{"compound": "Li3Mn2ZrSe6", "space_group": "C2/m", "method": "HSE06", "calculated spin-resolved band gap (one channel) [eV]": 1.91}
{"compound": "amorphous germanium-selenium-sulfur (30 at.% Ge, 35 at.% Se and 35 at.% S)", "method": "r2SCAN with HSE06's shift", "remark": "a learned potential made the glass", "RI at 1550 nm": 2.205}
{"compound": "As2BaO6", "space_group": "P63/mcm", "system": "at 600 K", "method": "r2SCAN", "median speed of heat-carrying phonons along the highest-κ direction [km s⁻¹]": 2.5, "median relaxation time τ of the heat carriers in the direction of maximum thermal conductivity [ps]": 4.8}
{"compound": "Ba12Lu5Bi9O42", "space_group": "I4/m", "method": "r2SCANh", "calculated minimum vertical gap between the valence and conduction bands [eV]": 0.86, "ρ [g/cm³]": 7.96, "energy relative to competing phases [meV atom⁻¹]": 38}
{"compound": "NbPd4Al5", "space_group": "P4/mmm", "method": "r2SCAN", "small-sphere absorption in water over the 400–700 nm range [μm²/μm³]": 24, "small-sphere absorption in water over the 700–1350 nm range [μm²/μm³]": 4.9}
{"compound": "AuBiSn2", "space_group": "R3m", "method": "r2SCAN+rVV10", "Im ε_inter at ħω = 3 eV": 10, "Im ε_inter at ħω = 5 eV": 4.0}
{"compound": "tetradymite-type Sb2SeTe2", "space_group": "R-3m", "system": "Se 3d5/2 core-level photoemission", "method": "HSE06", "EB measured from E_VBM [eV]": 53.01}
{"compound": "Au2Ba3Ge4", "space_group": "C2/m", "method": "r2SCAN", "bulk modulus B0 [GPa]": 52}
{"compound": "As2PbZn", "space_group": "I-42d", "method": "PET-OMat-S (machine-learned potential)", "remark": "metallic, and in good metals electrons carry most of the heat; the lattice part leaves out scattering by electrons, so may be too high", "lowest q = 0 optical phonon frequency ν_opt (minus sign if imaginary) [1/cm]": 46.77, "mean κ_lat (T = 300 K) [W m-1 K-1]": 6.058, "lattice contribution to the thermal conductivity normal to the c axis at 300 K [W m-1 K-1]": 6.128, "lattice thermal conductivity parallel to c (300 K) [W m-1 K-1]": 5.920, "directionally averaged lattice thermal conductivity at 300 K without isotope scattering [W m-1 K-1]": 6.091}
{"compound": "SnGe3S4", "space_group": "Pm", "expt.": "Ge0.75Sn0.25S (Pnma): smallest direct gap = 1.43 eV (nanostructure, diffuse reflectance)", "method": "r2SCAN+rVV10", "calculated spin-orbit-corrected direct band-gap energy [eV]": 1.38}
{"compound": "In2S3Si", "space_group": "P-1", "method": "HSE06", "calculated Eg (1L) [eV]": 2.88}
{"compound": "ordered Mg0.25Zn0.75S0.875Se0.125", "space_group": "Pm", "system": "S-site P (PS) (site 1 of 7), 1 in 14", "method": "HSE06", "remark": "doubtful", "calculated largest Eg near the Fermi energy [eV]": 1.699, "net spin magnetisation per cell [μ_B]": 1, "maximum site-projected spin moment [μ_B]": 0.299}